DFT results

r2SCAN+U run on monoclinic NiMgAgF6 (C2/c) finished: u_rms(Ni) along a at 298 K = 0.082 Å, RMS atomic displacement (Ni, b axis, 298 K) = 0.086 Å, rms thermal displacement of Ni atoms parallel to c at 298 K = 0.099 Å, u_rms(F) along a at 298 K = 0.108 Å, RMS atomic displacement (F, b axis, 298 K) = 0.110 Å, rms thermal displacement of F atoms parallel to c at 298 K = 0.119 Å
r2SCAN+rVV10 on a learned potential's paths run on monoclinic Hg5TlCl11 (C2/m), chlorine diffusion via vacancies, ion charge: -1, path: the easiest finished: barrier height for migration = 0.77 eV
DFT (r2SCAN) run on Na3Zn4F12 (Im-3) finished: abs(C_Q) for Zn = 2.23 MHz, maximum zinc nuclear quadrupole resonance (NQR) frequency = 0.668 MHz, EFG V_zz (F) = 12.0 ×10²¹ V/m², F quadrupolar asymmetry parameter η_Q = 0.15
DFT (r2SCAN) run on monoclinic Sc6SiP2S3 (C2/m) finished: EFG V_zz (Si) = 0.49 ×10²¹ V/m², Si quadrupolar asymmetry parameter η_Q = 0.82, EFG V_zz (P) = 0.19 ×10²¹ V/m², P quadrupolar asymmetry parameter η_Q = 0.02
G0W0+BSE run on KSiO2H (Cmcm) finished: ground-state direct-exciton binding energy = 3.843 eV, lowest bright exciton energy = 5.113 eV, index of refraction at 589 nm (excitons included) = 1.420
hybrid DFT (HSE06) run on hexagonal CdCsSb (P63/mmc) finished: computed minimum vertical band gap = 0.641 eV
MACE-MPA-0 (machine-learned potential) run on Cu2ZnSnSTe3 (Cm) finished: volume per atom = 27.1 Å³/atom
r2SCAN+rVV10 run on monoclinic PaY2Cs2Se6 (C2/m) finished: phonon free energy at 50 K = 20 meV/atom, phonon free energy at 100 K = 14 meV/atom, phonon free energy at 200 K = -13 meV/atom, phonon free energy at 298 K = -52 meV/atom, phonon free energy at 600 K = -216 meV/atom, phonon free energy at 1000 K = -492 meV/atom
DFT (r2SCAN) run on orthorhombic SnZn2Ir2RhY3 (Amm2), Ir-193 Moessbauer spectrometry finished: isomer shift (IS) at the Ir site relative to Ir metal = 1.73 mm/s
DFT (r2SCAN) run on tetragonal PtRhV2 (P4/mmm) finished: V 3d contribution to N(E_F) in states per eV per V atom = 1.06, Rh 4d contribution to N(E_F) in states per eV per Rh atom = 0.38, Pt 5d contribution to N(E_F) in states per eV per Pt atom = 0.19
r2SCAN+rVV10 run on orthorhombic Ge4Te2SeS (Fmm2) finished: C_abs/V of a small sphere in water (400–700 nm) = 9.2 μm²/μm³, C_abs/V of a small sphere in water (700–1350 nm) = 1.6 μm²/μm³
HSE12 run on tetragonal GaZnTi2 (I4/mmm) finished: volume per atom = 15.4 Å³/atom
r2SCAN+rVV10 with HSE06 band edges run on single-layer BiOBr on an In(001) electrode (remark: this method failed a lab check: a barrier's change between two contacts, against spectra) finished: Schottky barrier to the valence band = 3.46 eV
r2SCAN+U run on monoclinic SnFeF4 (C2/c) finished: hole mass 14° off [10−1] = 4.1 mₑ, hole mass 29° off [101] = 12 mₑ, b-axis hole effective mass = 15 mₑ
PBE+U run on Eu3Fe5O12 (Ia-3d) finished: rigidity modulus μ of the isotropic aggregate = 63.7 GPa, isotropic Young's modulus = 165 GPa, isotropic Poisson's ratio = 0.292, elastic modulus C11 = 222 GPa, elastic modulus C12 = 86.8 GPa, elastic modulus C13 = 86.8 GPa; vs measured: shear modulus = 74.5 GPa (garnet, 298 K, Hill average of single-crystal stiffnesses), Young's modulus = 192.6 GPa (garnet, 298 K, Hill average of single-crystal stiffnesses), Poisson's ratio = 0.293 (garnet, 298 K, Hill average of single-crystal stiffnesses), C11 = 251 GPa (garnet, single crystal, 300 K), C12 = 107 GPa (garnet, single crystal, 300 K)
DFT (r2SCAN) run on tetragonal Co8W (I4/mmm) finished: position of the reflectivity dip = 480 nm, reflectance at the dip = 59 %
hybrid DFT (HSE06) run on Cs2NiBr5 (I4mm) finished: computed band gap = 0.85 eV
DFT (r2SCAN) run on orthorhombic GaPd6Mg (Cmmm) finished: formation energy = -0.46 eV per atom
HSE06 + SOC run on AlP/GaP on AlAs0.0625P0.9375(001) finished: conduction band offset E_c(GaP) − E_c(AlP) = 0.521 eV, valence band offset E_v(AlP) − E_v(GaP) = -0.637 eV, computed bandgap of AlP = 2.23 eV, computed bandgap of GaP = 2.11 eV; vs measured: the interface of AlP with GaP (zincblende): valence band offset = 0.55 eV (GaP's edge is the higher)
HSE06 + SOC run on monoclinic stannous phosphite (Cc), hole transport finished: maximum power factor per unit relaxation time (PF/τ) at 300 K = 7.3 ×10¹⁰ W/(m K² s), maximum power factor per unit relaxation time (PF/τ) at 600 K = 17 ×10¹⁰ W/(m K² s), maximum power factor per unit relaxation time (PF/τ) at 900 K = 26 ×10¹⁰ W/(m K² s)
DFT (r2SCAN) run on Ca2ZnN2 (I4/mmm), at 600 K finished: frequency at 50% cumulative lattice thermal conductivity = 103 1/cm, frequency at 90% cumulative lattice thermal conductivity = 259 1/cm
DFT (r2SCAN) run on ScHfNi4Ga2 (P-6m2) finished: plasma energy ħω_p = 4.41 eV, square root of the mean-square Fermi velocity = 4.05 ×10⁵ m/s, product of resistivity and mean free path = 10.9 ×10⁻¹⁶ Ω m², minimum unscreened plasma frequency = 3.17 eV, highest plasma frequency ω_p in any direction = 4.91 eV, ρλ product along the best axis = 8.95 ×10⁻¹⁶ Ω m²
hybrid DFT (HSE06) run on m-zirconium oxide, N_O-Sc_Zr finished: E_b for N_O•• + Sc_Zr′ -> (N_O–Sc_Zr)• (isolated defects minus complex) = 0.69 eV, E_b for N_O′ + Sc_Zr′ -> (N_O–Sc_Zr)′′ (isolated defects minus complex) = -0.31 eV
DFT (r2SCAN) run on triclinic Ti3La2O9 (P-1) finished: distance to the convex hull = 46 meV/atom, E_coh = 6.92 eV per atom, calculated density = 5.07 g/cc
DFT (r2SCAN) run on tetragonal Zn3Ni12Cr (P4/mmm) finished: average energy of a set of vacancies = 1.49 eV
GW (G0W0 from r2SCAN) run on tetragonal indium sulphide, start: r²SCAN finished: computed band gap = 2.11 eV; vs measured: band gap = 2.1 eV
r2SCAN+rVV10 run on triclinic C32H16CuF12N8Sb2 (P-1) finished: abs(C_Q) for Sb = 13.0 MHz, maximum antimony nuclear quadrupole resonance (NQR) frequency = 3.50 MHz
r2SCAN+U run on MnVO4 (Cmcm) finished: electron effective mass m_n* (density of states) = 4.6 mₑ, N_C (300 K) = 2.5e+20 per cm³, energy separation to the next conduction band of the same spin = 0.71 eV, effective mass of holes = 1.8 mₑ, hole DOS effective mass = 2.2 mₑ, effective density of states in the valence band at 300 K = 8.4e+19 per cm³
r2SCAN+U run on Mg14MnVO16 (Pmmm) finished: c-axis hole mass m_h,c = 42 mₑ
DFT (r2SCAN) run on orthorhombic ZnCu5Y6 (Cmmm) finished: Y 4d contribution to N(E_F) in states per eV per Y atom = 0.69, Cu 3d contribution to N(E_F) in states per eV per Cu atom = 0.085, Zn 3d contribution to N(E_F) in states per eV per Zn atom = 0.011
rev-vdW-DF2 run on xenotime ytterbium orthophosphate finished: volume per atom = 11.8 Å³/atom; vs measured: volume = 11.52 Å³/atom (diffraction)
MACE-MPA-0 (machine-learned potential) run on Ti6InSn (P-6m2) finished: formation energy = -0.22 eV per atom